DFT results

According to PET-OMAD-S (machine-learned potential), L1₂-ordered AgPt₃ has a lowest zone-center optical phonon frequency (negative if imaginary) of 122.8 cm⁻¹, a direction-averaged CLTE at 300 K of 9.169 10⁻⁶/K, a mode-averaged Grüneisen parameter at T = 300 K of 2.300, a Cp (300 K) of 98.16 J/(mol K) and an entropy at 298.15 K of 155.20 J/(mol K).
At the PET-OMAD-S (machine-learned potential) level, fergusonite LaNbO₄ in C2/c (4 GPa) shows a lowest zone-center optical phonon frequency (negative if imaginary) of 72.52 cm⁻¹, a direction-averaged CLTE at 300 K of 5.474 10⁻⁶/K, a mode-averaged Grüneisen parameter at T = 300 K of 0.760, a Cp (300 K) of 119.46 J/(mol K) and an entropy at 298.15 K of 133.62 J/(mol K). Experiment gives LaNbO4 (monoclinic fergusonite-type, C2/c) at ambient pressure a linear thermal expansion coefficient of 15 10⁻⁶/K (average below the monoclinic-tetragonal transition).
According to PBEsol, L12 AuCu₃ has a lowest zone-center optical phonon frequency (negative if imaginary) of 125.6 cm⁻¹, a direction-averaged CLTE at 300 K of 13.53 10⁻⁶/K, a mode-averaged Grüneisen parameter at T = 300 K of 2.279, a Cp (300 K) of 98.48 J/(mol K) and an entropy at 298.15 K of 141.92 J/(mol K). As measured, AuCu3 (Pm-3m) has a linear thermal expansion coefficient of 15.9 10⁻⁶/K (Cu3Au I, ordered, 293 K), a heat capacity of 24.5 J/(mol K) for Cu0.75Au0.25 (298.15 K, isothermal calorimetry) and a standard entropy of 37.15 J/(mol K) for Cu0.75Au0.25 (S(298.15 K) - S(0) from isothermal calorimetry).
According to PBEsol, double perovskite Cs₂NaYF₆ has a lowest zone-center optical phonon frequency (negative if imaginary) of 65.22 cm⁻¹, a direction-averaged CLTE at 300 K of 31.02 10⁻⁶/K, a mode-averaged Grüneisen parameter at T = 300 K of 1.633, a Cp (300 K) of 239.5 J/(mol K) and an entropy at 298.15 K of 352.1 J/(mol K).
According to PBEsol, YGa₂ in P6/mmm has a lowest zone-center optical phonon frequency (negative if imaginary) of 44.30 cm⁻¹, a direction-averaged CLTE at 300 K of 12.86 10⁻⁶/K, a linear thermal expansion coefficient perpendicular to the c axis at 300 K of 11.42 10⁻⁶/K, a c-axis coefficient of thermal expansion (CTE) at 300 K of 15.75 10⁻⁶/K, a mode-averaged Grüneisen parameter at T = 300 K of 1.505 and a Cp (300 K) of 73.32 J/(mol K).
According to PBEsol, w-BN in P6₃mc has a lowest zone-center optical phonon frequency (negative if imaginary) of 468.1 cm⁻¹, a direction-averaged CLTE at 300 K of 1.642 10⁻⁶/K, a linear thermal expansion coefficient perpendicular to the c axis at 300 K of 1.627 10⁻⁶/K, a c-axis coefficient of thermal expansion (CTE) at 300 K of 1.673 10⁻⁶/K, a mode-averaged Grüneisen parameter at T = 300 K of 0.828 and a Cp (300 K) of 16.348 J/(mol K). Experiment gives it a linear thermal expansion coefficient of 2.7 10⁻⁶/K (wurtzite (w-BN)), a linear thermal expansion coefficient of 2.3 10⁻⁶/K (wurtzite, in the basal plane, 300 K), a linear thermal expansion coefficient of 2.6 10⁻⁶/K (wurtzite, along c, 300 K) and a heat capacity of 16.63 J/(mol K) (wurtzite, 298 K).
At the PBEsol level, L12 TaIr₃ shows a lowest zone-center optical phonon frequency (negative if imaginary) of 130.0 cm⁻¹, a direction-averaged CLTE at 300 K of 5.818 10⁻⁶/K, a mode-averaged Grüneisen parameter at T = 300 K of 2.294, a Cp (300 K) of 97.60 J/(mol K) and an entropy at 298.15 K of 137.64 J/(mol K).
At the PBEsol level, NbIr₃ in Pm3̄m shows a lowest zone-center optical phonon frequency (negative if imaginary) of 140.0 cm⁻¹, a direction-averaged CLTE at 300 K of 5.961 10⁻⁶/K, a mode-averaged Grüneisen parameter at T = 300 K of 2.293, a Cp (300 K) of 97.08 J/(mol K) and an entropy at 298.15 K of 131.84 J/(mol K).
At the PET-OMAD-S (machine-learned potential) level, MgGeAs2 in I-42d shows a lowest zone-center optical phonon frequency (negative if imaginary) of 60.95 cm⁻¹, a direction-averaged CLTE at 300 K of 5.483 10⁻⁶/K, a mode-averaged Grüneisen parameter at T = 300 K of 0.575, a Cp (300 K) of 92.64 J/(mol K) and an entropy at 298.15 K of 133.88 J/(mol K).
At the PBEsol level, K2Te in Fm-3m shows a lowest zone-center optical phonon frequency (negative if imaginary) of 105.0 cm⁻¹, a direction-averaged CLTE at 300 K of 27.62 10⁻⁶/K, a mode-averaged Grüneisen parameter at T = 300 K of 1.289, a Cp (300 K) of 75.96 J/(mol K) and an entropy at 298.15 K of 144.57 J/(mol K).
At the PBEsol level, TiMo₂ in I4/mmm shows a lowest zone-center optical phonon frequency (negative if imaginary) of 224.1 cm⁻¹, a direction-averaged CLTE at 300 K of 6.112 10⁻⁶/K, a linear thermal expansion coefficient perpendicular to the c axis at 300 K of 7.021 10⁻⁶/K, a c-axis coefficient of thermal expansion (CTE) at 300 K of 4.293 10⁻⁶/K, a mode-averaged Grüneisen parameter at T = 300 K of 1.514 and a Cp (300 K) of 71.07 J/(mol K).
At the PET-OMAD-S (machine-learned potential) level, alpha-Sc shows a lowest zone-center optical phonon frequency (negative if imaginary) of 135.3 cm⁻¹, a direction-averaged CLTE at 300 K of 8.464 10⁻⁶/K, a mode-averaged Grüneisen parameter at T = 300 K of 0.733, a Cp (300 K) of 23.98 J/(mol K) and an entropy at 298.15 K of 34.72 J/(mol K). Measurements on it find a linear thermal expansion coefficient of 10 10⁻⁶/K, a Grüneisen parameter of 1.17, a heat capacity of 25.2 J/(mol K) (hexagonal) and a standard entropy of 8.28 cal/(mol K) (α, 298 K).